First-principles data

| formula | space group | case | lab value | theory | remark | result |
|---|---|---|---|---|---|---|
| ScCuBaSe3 | No. 63 | - | - | HSEsol | - | magnetic moment per atom 0.00 Bohr magnetons per atom |
| HfGeN2 | R3m | - | - | DFT-PBE | - | formation energy per atom -0.58 eV per atom |
| Al2Ni7Si2 | No. 187 | - | - | MACE-MPA-0 (machine-learned potential) | - | formation energy per atom -0.47 eV per atom |
| MoC electrode on the HfO2/SiO2 bilayer (1.8 nm/0.7 nm) with 2 N at the O plane and 2 Al at the cap plane | - | - | - | Our DFT code (r²SCAN) | - | transistor threshold voltage V_TH 0.181 V; channel charge density 8.01 10¹²/cm²; gate effective work function 4.39 eV |
| Os2AgNaO6 | No. 15 | - | - | DFT-r2SCAN | - | calculated density 7.68 g/cm^3; energy of cohesion 4.81 eV per atom; electronic DOS g(E_F) 0.044 per eV per atom |
| Ca3PCl3 | No. 221 | -1.5% (001) biaxial strain | unstrained Ca3PCl3 (Pm-3m): volume = 26.22 Å³/atom (diffraction) | PET-MAD-S 1.6+D3(BJ) (machine-learned potential) | - | average volume per atom 25.1 A^3/atom |
| AlSb–GaSb alloy (30% GaSb) doped with Be to 10^20.35 cm⁻³, grown at 700 °C, anion share 1 and a hydrogen partial pressure of 10^−3 bar, with a post-growth anneal at 350 °C | - | - | - | VASP (PBEsol with hybrid band edges) | - | decimal logarithm of the hole number density per cubic centimetre 20.28; acceptor binding energy 0.0242 eV; compensating charge density (log10 of the value in cm⁻³) 19.39; supersaturation Δμ 0.379 eV |
| AlB2-type niobium diboride | - | under 2 GPa pressure | NbB2 (P6/mmm) at ambient pressure: electron–phonon coupling constant = 0.36 (polycrystal, by McMillan's formula, McMillan formula from calorimetric Tc and Debye temperature); NbB2 (hexagonal, P6/mmm) at ambient pressure: resistivity = 32 μΩ cm | DFT-r2SCAN | - | phonon-limited basal-plane resistivity at room temperature 9.480 μΩ·cm; phonon contribution to the c-axis resistivity at room temperature 9.371 μΩ·cm; λ 0.782; electron MFP at room temperature 6.973 nm |
| ReCoBa2O6 | No. 225 | - | - | DFT-r2SCAN | - | spontaneous magnetization 0.00 T |
| zinc-blende strontium monoxide | - | - | SrO (Fm-3m): cohesive energy = 5.205 eV per atom; SrO (cubic, Fm-3m): density = 4.99 g/cm³ (single crystal, 300 K) | DFT-PBE | - | calculated density 3.89 g/cm^3; decomposition energy (negative if stable) 144 meV atom⁻¹; energy of cohesion 4.94 eV per atom |
| AuCuSr | No. 187 | - | - | DFT-r2SCAN | - | calculated density 8.11 g/cm^3; decomposition energy (negative if stable) 62 meV atom⁻¹; energy of cohesion 3.52 eV per atom; electronic DOS g(E_F) 0.34 per eV per atom |
| PtTl2S2 | No. 36 | - | - | r²SCAN+rVV10 | - | average volume per atom 24.4 A^3/atom |
| TiKF3 | No. 62 | - | - | r²SCAN+U | - | calculated smallest direct band-gap energy E_g,dir 1.76 eV |
| PdMnLa2O6 | No. 148 | - | - | DFT-r2SCAN | - | formation energy per atom -2.59 eV per atom |
| BaCrO4 | I41/a | - | BaCrO4 (Pnma): formation enthalpy = -1428 kJ/mol (298 K) | DFT-PBE | - | formation energy per atom -2.42 eV per atom |
| YTlSe2 | No. 140 | - | - | DFT-r2SCAN | - | formation energy per atom -1.37 eV per atom |
| AgCuAl2 | P3m1 | - | - | SevenNet-0 (machine-learned potential) | without LO-TO splitting | highest-frequency Γ mode without LO–TO splitting 387 cm-1 |
| NaCs2BAs2 | No. 12 | - | - | r²SCAN+rVV10 | - | magnetic moment per atom 0.00 Bohr magnetons per atom |
| C15 V2Ta | - | (001) biaxial strain, ε_∥ = +3%, ε_⊥ = 0 | - | DFT-PBEsol | doubtful | resistivity ρ at 300 K 106.1 μΩ·cm |
| NbW2 | I4/mmm | - | - | DFT-PBEsol | without LO-TO splitting | highest-frequency Γ mode without LO–TO splitting 252 cm-1 |
| L12 InPt3 | No. 221 | -1.5% (001) biaxial strain | unstrained InPt3 (Pm-3m): volume = 15.86 Å³/atom (diffraction) | DFT (LDA) | - | average volume per atom 15.4 A^3/atom |
| Cr3Si-type Nb3Sb | - | - | a = 5.262 Å (A15), density = 8.83 g/cm³ (β-W) | DFT-PBEsol | - | a 5.237 angstrom; calculated density 9.261 g/cm^3; ⟨d_NN⟩ 2.696 angstrom; shortest center-to-vertex distance in the Nb coordination polyhedron 2.618 angstrom; maximum first-shell bond length around niobium 3.207 angstrom |
| AuCu3-type YIn3 | Pm-3m | at 6 GPa | - | PW91 | - | density of states N(E) averaged over approximately E_F ± 0.2 eV 0.439 states/eV per atom |
| VN3S2Cl2 | No. 2 | - | - | DFT-HSE06 | - | calculated smallest direct band-gap energy E_g,dir 1.80 eV |